{"compound": "β-WB", "space_group": "Cmcm", "method": "the RPA on the bulk modulus (on r2SCAN's orbitals)", "random phase approximation (RPA) bulk modulus B [GPa]": 356, "measured": "WB (I41/amd): bulk modulus 381 GPa (powder, radial X-ray diffraction in a diamond anvil cell to 36 GPa)"}